DFT results

As2Mn2Sr in P-3m1
functional: PET-OMat-S (machine-learned potential)
remark: not the ground state; without LO-TO splitting
top optical phonon: 267 cm-1

MgZn2F6 in P42/mnm
functional: DFT-r2SCAN
remark: without LO-TO splitting
top optical phonon: 538 cm-1

N6Ti4VZr in R3
functional: DFT-PBEsol
remark: without LO-TO splitting
top optical phonon: 717 cm-1

MgScO(BO3) in Pmc21
functional: DFT-r2SCAN
remark: without LO-TO splitting
top optical phonon: 1385 cm-1

SnYZn in P6_3/mmc
functional: DFT-r2SCAN
remark: without LO-TO splitting
top optical phonon: 206 cm-1

AuPd2Sn in P4/mmm
functional: DFT-PBEsol
remark: without LO-TO splitting
top optical phonon: 178 cm-1

Pb3SeSn2Te4 in I4mm, 1.5 GPa
functional: DFT-PBEsol
remark: without LO-TO splitting
top optical phonon: 125 cm-1

CaK4Np3O12 in Im-3m
functional: DFT-r2SCAN
remark: without LO-TO splitting
top optical phonon: 772 cm-1

BiF6In in R-3
functional: PET-MAD-S 1.6 (machine-learned potential)
remark: doubtful: it relaxed to a cell whose proportions differ from the given one's by over 8%; without LO-TO splitting
top optical phonon: 539 cm-1

F6NiSr in R-3m
functional: r²SCAN+U
remark: has imaginary modes; without LO-TO splitting
top optical phonon: 637 cm-1

Hf3MoC4 in Cmmm
functional: DFT-PBEsol
remark: without LO-TO splitting
top optical phonon: 717 cm-1

AuLaSn in P6_3mc
functional: DFT-r2SCAN
remark: without LO-TO splitting
top optical phonon: 153 cm-1

BaO3Zr in R-3c
functional: rigid-ion Morse (force field)
remark: doubtful; without LO-TO splitting
top optical phonon: 815 cm-1
experiment: BaO3Zr (cubic perovskite, Pm-3m): highest zone-centre phonon = 516 cm⁻¹ (single crystal, infrared reflectivity with Kramers-Kronig analysis)

AgCu3Ni in R3m
functional: MACE-MPA-0 (machine-learned potential)
remark: without LO-TO splitting
top optical phonon: 239 cm-1

AuF4 in Fdd2
functional: DFT-r2SCAN
remark: without LO-TO splitting
top optical phonon: 636 cm-1

Ba3SnO4 in Amm2
functional: DFT-PBEsol
remark: without LO-TO splitting
top optical phonon: 473 cm-1